Calculated properties

AFQMC predicts that CsPbCO3F (P-6m2) has a cohesive energy of 4.868 eV/atom.
r²SCAN gives IrSr₂N₂ (#139) (remark: metallic, and in good metals electrons carry most of the heat) a bulk over shear modulus of 1.77, a longitudinal sound speed of 4.42 km/s, a transverse sound speed of 2.51 km/s, a mean sound speed of 2.79 km/s, a Debye temperature of 310 K and a minimum lattice thermal conductivity of 0.73 W/(m K).
r²SCAN predicts that amorphous Co₇₅B₂₅ alloy (remark: a learned potential made the glass) has a harmonic heat capacity (500 K) of 0.497 J/(g K) and a harmonic heat capacity (600 K) of 0.507 J/(g K).
r²SCAN predicts that MoNaO₂ (#166) has a density of 5.97 g/cm³, an energy above competing phases of 138 meV/atom, a cohesive energy of 4.92 eV/atom and a states at Fermi level of 0.11 per eV per atom.
r²SCAN gives ordered Ta₀.₅Nb₀.₅Re (#225) a width of the hyperbolic range of photon energy of 0.00 eV, a chroma C* of 7, a lightness L* of 81, a redness a* of 2, a yellowness b* of 6 and a least plasma energy over polarisations of 5.02 eV.
r2SCAN+rVV10 with HSE06 band edges gives interstitial As in In3AlAs4 (P-43m) (in the growth that favours it most) (remark: further charges may be stable) a formation energy with Fermi level at valence band top (charge +3) of 2.12 eV, a formation energy with Fermi level at valence band top (charge +2) of 2.40 eV, a formation energy with Fermi level at valence band top (charge +1) of 2.57 eV, a formation energy with Fermi level at valence band top (charge 0) of 3.00 eV and a formation energy with Fermi level at valence band top (charge -1) of 4.12 eV.
r2SCAN with spin–orbit coupling gives stannite ZnCu₂GeS₄ (remark: The undoped crystal's own electrons and holes change the coefficient by 10 μV/K or more up to 10¹⁹ per cm³ at 900 K, and the second set's often at heavier doping and lower temperature too. Those values hang on the gap, and on giving electrons and holes the same relaxation time. r2SCAN usually makes a gap too narrow. HSE06 gives these bands a gap of 1.64 eV) a undoped Seebeck coefficient (600 K) of -386 μV/K and a undoped Seebeck coefficient (900 K) of -244 μV/K.
PET-OMat-S (machine-learned potential) gives GaMnCuSeS₂ (#1) (remark: not the ground state) a transverse speed of sound in a polycrystal of 2.349 km/s and an elastic Debye temperature of 284.4 K.
r2SCAN+rVV10 gives PbCl2-type EuCl₂ an isochoric specific heat at 298 K of 0.322 J/(g K).
r2SCAN+U gives Ba3Cr2O8 (C2) a volume of 15.7 Å³/atom. When Ba3Cr2O8 (R-3m) is measured, the volume is 15.74 Å³/atom (diffraction).
r²SCAN gives AlGaZr₄C₂ (#187) a mean Bader charge (Zr) of 1.61 e, a mean Bader charge (Ga) of -1.09 e, a mean Bader charge (Al) of -0.96 e and a mean Bader charge (C) of -2.20 e.
r²SCAN predicts that Mo₄W₅Nb (#123) has a colour CIELAB (L*) of 80, a colour CIELAB (a*) of 1, a colour CIELAB (b*) of 2 and a colour CIELAB (C*) of 2.
r²SCAN gives Au₂NiLa₈ (#12) (remark: metallic, and in good metals electrons carry most of the heat) a bulk over shear modulus of 2.67, a longitudinal sound speed of 2.67 km/s, a transverse sound speed of 1.33 km/s, a mean sound speed of 1.50 km/s, a Debye temperature of 143 K and a minimum lattice thermal conductivity of 0.31 W/(m K).
r²SCAN predicts that Hf2N2S (Immm) has a nearest neighbours (Hf–N) of 2.12 Å and a nearest neighbours (Hf–S) of 2.65 Å.
r2SCAN with spin–orbit coupling predicts that ScY₂LaSe₆ (#146) has a valence split off energy of 0.40 eV, a valence spin splitting of 0.00 meV, a valence spin splitting coefficient α of 0.09 eV Å and a conduction spin splitting of 2 meV.
r²SCAN gives GaRh₄Mn₃ (#139) a mean Bader basin volume (Mn) of 10.3 Å³, a mean Bader basin volume (Rh) of 17.1 Å³ and a mean Bader basin volume (Ga) of 11.3 Å³.
r2SCAN+U gives Ni₅O₆ (#12) an elastic constant (C46) of 10.5 GPa.
PET-MAD-S 1.6 (machine-learned potential) predicts that SnZr₂ (#139) has a shear modulus (Hill average) of 48.22 GPa, a Young's modulus (Hill average) of 123.7 GPa, an energy relative to the I4/mcm structure of -64.98 meV/atom, a Poisson's ratio (Hill average) of 0.282, a longitudinal speed of sound in a polycrystal of 4.696 km/s and a transverse speed of sound in a polycrystal of 2.586 km/s.
r2SCAN+rVV10 shifted to the HSE06 gap predicts that AuK₃Se₁₃ (#13) has a refractive index at long wavelengths of 2.83, an electronic permittivity of 8.00, a refractive index at 589 nm of 3.32, a birefringence at long wavelengths of 0.713, a birefringence at 589 nm of 0.845 and an onset of direct absorption at 1 per μm of 1.51 eV.
r²SCAN gives SnCaO₃ (#63) (600 K) a frequency below which heat is carried in 100 nm grains (50%) of 123 cm-1 and a frequency below which heat is carried in 100 nm grains (90%) of 335 cm-1.
r²SCAN gives SrLa2Pd (Cmcm) a states at the Fermi level per eV per atom of its element (Sr 4d) of 0.51, a states at the Fermi level per eV per atom of its element (La 5d) of 1.14, a states at the Fermi level per eV per atom of its element (La 4f) of 0.088 and a states at the Fermi level per eV per atom of its element (Pd 4d) of 0.088.
r²SCAN predicts that Fe₄ThB (101̄2) (#191) has a work function of 3.94 eV.
r2SCAN+rVV10 predicts that NaBaTaSe4 (P21/m) has an energy above hull of 14 meV/atom, a cohesive energy of 4.64 eV/atom, a density of 5.20 g/cm³ and a formation energy with spin-orbit coupling of -1.424 eV/atom.
r2SCAN+U+rVV10 predicts that BiCrBr6 (C2) has an electron mass (at 8° from [101]) of 1.1 m_e, an electron mass (along b) of 3.5 m_e and an electron mass (at 6° from [10−1]) of 7.4 m_e.